Cf
First ionization potential: 6.28 eV

Ar
First ionization potential: 15.76 eV

Ir
First ionization potential: 8.97 eV

Co
First ionization potential: 7.88 eV